DFT results

compound & space group & system & functional & result & experimental value \\
\hline
epsilon1-Cu3Ge & Pmmn & +1% biaxial strain in the (010) plane & PET-OMAD-S (machine-learned potential) & lowest zone-center optical phonon frequency (negative if imaginary) 83.49 cm-1 & - \\
lead cadmium tin selenide (PbCdSn$_2$Se$_4$) & P2/m & - & MACE-MPA-0 (machine-learned potential) & lowest zone-center optical phonon frequency (negative if imaginary) 33.96 cm-1 & - \\
NaGaP$_2$Se$_3$S$_3$ & P1 & - & PET-OMat-S+D3(BJ) (machine-learned potential) & lowest zone-center optical phonon frequency (negative if imaginary) 48.06 cm-1 & - \\
2H delafossite AuAlO$_2$ & - & - & HSE06 & lowest zone-center optical phonon frequency (negative if imaginary) 60.27 cm-1 & - \\
HfPdAgAl & F-43m & - & HSE06 & lowest zone-center optical phonon frequency (negative if imaginary) 97.97 cm-1 & - \\
layered LiCoO2 & R-3m & +1.2% uniaxial strain along [1-100] & r²SCAN & lowest zone-center optical phonon frequency (negative if imaginary) 233.9 cm-1; average lattice thermal conductivity at 300 K 29.97 W/m·K; κ$_L$ (⊥ c, 300 K) 40.97 W/m·K; c-axis lattice thermal conductivity at 300 K 7.968 W/m·K; Tr(κ$_L$)/3 at 300 K with zero isotopic mass variance 30.61 W/m·K & unstrained LiCoO2 (R-3m): thermal conductivity = 4 W/(m K) (polycrystal, 280 K, steady-state) \\
Ba$_2$InGa$_3$ intermetallic & Cm & - & PBEsol & lowest zone-center optical phonon frequency (negative if imaginary) 66.75 cm-1; e-ph coupling constant 0.202; conduction-electron mean free path at 300 K 13.54 nm & - \\
chalcopyrite CuGaS$_2$ & I$\bar{4}$2d & (001) plane strained biaxially by +1.5% & r²SCAN & lowest zone-center optical phonon frequency (negative if imaginary) 81.86 cm-1 & - \\